Calculated properties

When Be3Mn4Si3O12S (P-43n) is measured, the volume is 12.14 Å³/atom (diffraction). optB88-vdW gives Be3Mn4Si3O12S (P-43n) a V/N of 12 Å^3/atom.
r²SCAN gives Sc2Cu3Si (P63/mmc) a V/N of 15 Å^3/atom.